Crystal, Space group, Case, Method, Computed smallest direct gap [eV], experiment
(101̄0)-oriented wurtzite InP surface, -, slab thickness = 14.6 Å, HSE06@PBE, 1.430, "InP (P63mc): band gap = 1.42 eV (nanostructure, 300 K, photoluminescence)"
ordered Sc₀.₅Al₀.₅N, #141, -, HSEsol, 2.148, -
Mg₃GeZn₂O₆, #156, -, HSE03, 1.862, -
zinc-blende BeSe, F-43m, "-2.25% biaxial strain in the (001) plane, other dimensions held", PBE, 4.758, "unstrained BeSe (zincblende, F-43m): smallest direct gap = 5.5 eV (direct gap at zone centre)"
SrGaGeH, #156, -, mBJ, 1.233, -
MgCdTe2, P-4m2, -, HSE06@PBE, 2.255, -
PbCdSn₂S₄, #12, "biaxial ε_∥ = -1.5%, (100) plane", PBEsol, 0.512, -
ferroselite (FeSe₂), -, "biaxial ε_∥ = -2.4%, (100) plane", HSE06, 1.993, -
BiSbS3, C2, +3.6% biaxial strain in the (100) plane, HSE06, 2.115, -
GeC, #166, +2.4% axial strain along [0001] at fixed cross-section, HSE06@PBE, 2.691, -
InTe, -, "2D form, double layer, 180° relative rotation, Te facing a hollow of the other layer", HSE06, 1.616, -
AlBPSb, P3m1, at 12 GPa, PBE0, 3.077, -